We ran TPSS on CdPb4S4Se (space group #160) (in the unit cell of MgPb4S4Se) and found that its theoretical lowest direct bandgap is 0.559 eV. We ran HSE06+D3 on neon (Ne) (space group #229) (ε_biax = +3% in the (001) plane, all other strains zero) and found that its theoretical lowest direct bandgap is 14.58 eV and its mean biaxial stress (tension positive) is 0.231 GPa. In experiments on unstrained Ne (fcc, Fm-3m), the band gap is 21.69 eV. When Pb3S2Se (space group Cmcm) is calculated with evGW0@r2SCAN, the theoretical lowest direct bandgap is 1.706 eV. When RbLi2AsBr6 (space group #148) is calculated with r2SCAN0, the theoretical lowest direct bandgap is 4.887 eV. We ran DD-RSH-CAM on ZnAlAsSe (space group #160) and found that its theoretical lowest direct bandgap is 2.733 eV. We ran HSE06+D3 on C34H44 (space group #2) (under 1 GPa) and found that its theoretical lowest direct bandgap is 2.147 eV and its hole conductivity effective mass (directional harmonic mean) is 5.521 m0. We ran rev-vdW-DF2 on SnSb2Te4 (space group #166) (-1.5% strain applied along the [1-100] axis) (remark: doubtful: the gap is so narrow that the bands may be crossed or inverted) and found that its theoretical lowest direct bandgap is 0.068 eV. We ran DFT-LDA on a sheet of ordered In0.5Ga0.5Se (space group #51) (thickness 1 layer) and found that its theoretical lowest direct bandgap is 1.606 eV. When 4H-zinc sulfide (under 2.5 GPa) is calculated with HSE06 hybrid DFT, the theoretical lowest direct bandgap is 3.434 eV. As measured, ZnS (4H, P63mc) at ambient pressure has a band gap of 3.85 eV. We ran RS-DDH on C4H6I2N2Zn (space group #63) (under 8 GPa) and found that its theoretical lowest direct bandgap is 5.071 eV. When KAgMgSeS (space group #2) is calculated with r2SCAN+D3(BJ), the theoretical lowest direct bandgap is 2.463 eV. We ran DFT-LDA on C7H6BrN3O4S2 (space group #1) and found that its theoretical lowest direct bandgap is 3.356 eV. When CuAg3Cd2Ge2S4Se4 (space group #5) is calculated with r2SCAN meta-GGA, the theoretical lowest direct bandgap is 0.423 eV. When LiTaIrAl (space group #216) (+4.5% (001) biaxial strain) is calculated with r2SCANh, the theoretical lowest direct bandgap is 1.725 eV. We ran DFT (PBEsol) on Ga3BN2P2 (space group #115) (in the unit cell of Al3BN2P2) and found that its theoretical lowest direct bandgap is 0.350 eV. We ran LAK on CuAlS2 (space group R3m) and found that its theoretical lowest direct bandgap is 0.288 eV. When CuAlS2 (I-42d) is measured, the band gap is 3.5 eV (optical absorption and thermoreflectance). When Ag2Mo2O7 (space group P-1) (+1% biaxial strain in the (100) plane) is calculated with r2SCANh, the theoretical lowest direct bandgap is 3.136 eV. When unstrained Ag2Mo2O7 (P-1) is measured, the smallest direct gap is 2.71 eV (diffuse reflectance). We ran TPSS on the (110) surface plane of magnesium boron nitride (Mg3BN3) (space group #123) (film thickness 6.5 Å) and found that its theoretical lowest direct bandgap is 1.293 eV. When Zr2PtS6 (space group P-31m) (+2% biaxial strain in the (0001) plane, other dimensions held) is calculated with M06-2X, the theoretical lowest direct bandgap is 4.467 eV and the 50th-percentile optical transition energy is 7.778 eV. When Zn2GeSiN4 (space group I-42m) (-3% uniaxial strain along [001], other dimensions held) is calculated with GW (G0W0@r2SCAN), the theoretical lowest direct bandgap is 3.642 eV. We ran HSE06 hybrid DFT on Sb3Cl14Br (space group #87) (in the unit cell of P3Cl14Br) and found that its theoretical lowest direct bandgap is 1.602 eV. When Na3SeF (space group Pm-3m) is calculated with HSE06 hybrid DFT, the theoretical lowest direct bandgap is 3.376 eV. When TeO3 (space group R-3c) (+1.6% uniaxial strain along [0001], other dimensions held) is calculated with evGW@r2SCAN, the theoretical lowest direct bandgap is 3.776 eV. We ran HSE06 hybrid DFT on Au3Cu3P2S8 (space group #1) and found that its theoretical lowest direct bandgap is 2.693 eV. We ran DFT (PBEsol) on C4H7I2NO2 (space group #9) and found that its theoretical lowest direct bandgap is 2.148 eV. When Zr4Pt3NiGe4 (space group R3m) (on the lattice of Ti4Pt3NiGe4) is calculated with HSE06 hybrid DFT, the theoretical lowest direct bandgap is 1.827 eV. When Ca2SnSe4 (space group #65) is calculated with GW (G0W0@r2SCAN), the theoretical lowest direct bandgap is 1.639 eV and the 50th-percentile optical transition energy is 6.471 eV. We ran GW (G0W0@HSE06) on YTeBr (space group #59) (+1% (001) biaxial strain) and found that its theoretical lowest direct bandgap is 2.893 eV. When Sr3AsP (space group #59) is calculated with HSE06 hybrid DFT, the theoretical lowest direct bandgap is 1.468 eV. When HgCd4STe4 (space group #160) (in the unit cell of HgZn4STe4) is calculated with HSEsol, the theoretical lowest direct bandgap is 0.711 eV. When H4GeNCl3 (space group #146) (under 2 GPa) is calculated with evGW@r2SCAN, the theoretical lowest direct bandgap is 2.859 eV. We ran RS-DDH on Mg4AsPN6 (space group Cm) and found that its theoretical lowest direct bandgap is 5.662 eV.